At the r2SCAN+U+rVV10 level, Na2Mn3Br8 (space group R-3m) shows a volume of 27.9 Å³/atom.
According to DFT (r2SCAN), Ti5Zn4Al (space group P4/mmm) has a volume of 15.5 Å³/atom.
At the rev-vdW-DF2 level, AlH3 (space group Immm) shows a volume of 9.1 Å³/atom. Experiment gives AlH3 (Pnnm) a volume of 9.52 Å³/atom (293 K, diffraction).
According to r2SCAN+rVV10, Y6SiTe3S2 (space group C2/m) has a volume of 25.6 Å³/atom.
According to r2SCAN+D3(BJ)-ATM, RhPt3 (space group P4/mmm) has a volume of 14.8 Å³/atom.
According to DFT (r2SCAN), ScZrPd2 (space group Fm-3m) has a volume of 18.3 Å³/atom.
According to DFT (r2SCAN), La20Cu9O40 (space group P-1) has a volume of 13.7 Å³/atom.
According to DFT (r2SCAN), AuInGeS4 (space group I-4) has a volume of 24.1 Å³/atom.
At the DFT (r2SCAN) level, Ag2NiF4 (space group Pbam) shows a volume of 12.8 Å³/atom.
According to DFT (r2SCAN), MgAlF5 (space group P2_12_12_1) has a volume of 10.6 Å³/atom.
At the PET-MAD-S 1.6 (machine-learned potential) level, Mo (under biaxial strain of -2.25% in the (111) plane) shows a volume of 15.4 Å³/atom. Experiment gives unstrained Mo (Im-3m) a volume of 15.59 Å³/atom (diffraction).
According to SOGGA, SrPdPt2O6 (space group Cmmm) has a volume of 12.1 Å³/atom.